Calculated properties

| Crystal | Space group | Case | Method | Remark | Result | observed |
|---|---|---|---|---|---|---|
| PtRh₂RuLa₆ | R3 | - | r2SCAN meta-GGA | - | electron occupation of the 5d subshell per lanthanum atom 2.0; lanthanum 5d band centre (filled states only, Fermi level at zero) -2.00 eV; electron occupation of the 4f subshell per lanthanum atom 0.2; lanthanum 4f band centre (filled states only, Fermi level at zero) -2.01 eV; electron occupation of the 4d subshell per ruthenium atom 7.4; ruthenium 4d band centre (filled states only, Fermi level at zero) -1.92 eV | - |
| Ba2Pt3Ag6Cd8 | R-3m | (21-31) surface | r2SCAN meta-GGA | - | surface energy σ 0.81 J/m² | - |
| Ag₃RhCa₄(101̄0) surface | R3̄m | 7.3 Å film | DFT-LDA | - | work function 2.52 eV | - |
| Bi₆SbO₁₂ | R3̄ | - | r2SCAN meta-GGA | - | average QTAIM charge of Bi 1.99 e; average QTAIM charge of Sb 3.05 e; average QTAIM charge of O -1.25 e | - |
| Au5Bi | Cmmm | - | r2SCAN meta-GGA | - | imaginary part of the dielectric constant due to interband transitions at 0.5 eV 73; imaginary part of the dielectric constant due to interband transitions at 0.75 eV 45; imaginary part of the dielectric constant due to interband transitions at 1 eV 40; imaginary part of the dielectric constant due to interband transitions at 1.25 eV 42; imaginary part of the dielectric constant due to interband transitions at 1.5 eV 37; imaginary part of the dielectric constant due to interband transitions at 2 eV 23 | - |
| Pd₂Ni₂TiHf₂As₄ | Pm | - | r2SCAN meta-GGA | - | average volume of hafnium atoms by Bader partitioning 13.5 Å3; average volume of titanium atoms by Bader partitioning 10.5 Å3; average volume of nickel atoms by Bader partitioning 13.3 Å3; average volume of palladium atoms by Bader partitioning 17.5 Å3; average volume of arsenic atoms by Bader partitioning 20.4 Å3 | - |
| Al₁₂Ga₃Zn | P4/mmm | - | r2SCAN meta-GGA | - | energy width ΔE of the hyperbolic window 0.00 eV; average interband dielectric loss factor ε″ over the 800–2500 nm band 56 | - |
| Ru₂CaO₆ | Pnma | - | r2SCAN meta-GGA | - | E(VB) − E(VB−1) in the spin channel of the valence-band maximum 0.05 eV | - |
| CdO | Fm-3m | - | r2SCAN meta-GGA | from a repeat of the vibrations alone | zone-center transverse-optic mode frequency ωTO 263 cm-1 | zone-centre TO phonon 32.5 meV |
| PuIr2Si2 | P4/nmm | +2.25% uniaxial strain along [110] | GGA-PBEsol | not the ground state | lattice parameter a 4.120 Å; cell length c 9.767 Å; mass density 13.72 g/cc; mean distance to the closest neighbouring atom 2.529 Å; shortest Si nearest-neighbour distance 2.365 Å; first-shell Si bond distance (max.) 2.421 Å | - |
| C14H10O2N4 | P-1 | - | r²SCAN+rVV10 | - | cell volume per atom 9.4 Å³ per atom | volume 10.11 Å³/atom (294 K, diffraction) |
| LaHO | P4/nmm | - | r²SCAN+rVV10 | - | maximum acousto-optical figure of merit n⁶p²/(ρv³) for longitudinal sound waves 1.30 10⁻¹⁵ s³/kg; maximum Brillouin figure of merit n⁷p²/(ρv) 86.0 10⁻⁹ m² s/kg; pressure dependence of the mean index of refraction d⟨n⟩/dP 2.97 10⁻³ per GPa; maximum stress-optic coefficient 6.88 per TPa | - |
| ErPdSn | P-62m | neutral Pd vacancy, site 1a at 0 0 0, Pd-rich | r2SCAN meta-GGA | - | unrelaxed defect formation energy 2.18 eV; change in total magnetization ΔM (4f moments not counted) 0.0 Bohr magnetons | - |
| PtBa₆As₂ | C2/m | - | r²SCAN+rVV10 | - | cohesive energy 3.76 eV per atom; mass density 4.33 g/cc; SOC-corrected formation energy -0.897 eV per atom | - |
| Pd₂CoSe₂ | Ibam | - | GGA-PBEsol | - | bulk modulus B0 143 GPa | - |
| RhLi₄SiO₆ | C2 | - | r2SCAN meta-GGA | - | convex hull distance ΔE_hull 47 meV atom⁻¹; cohesive energy 4.90 eV per atom; mass density 4.25 g/cc | - |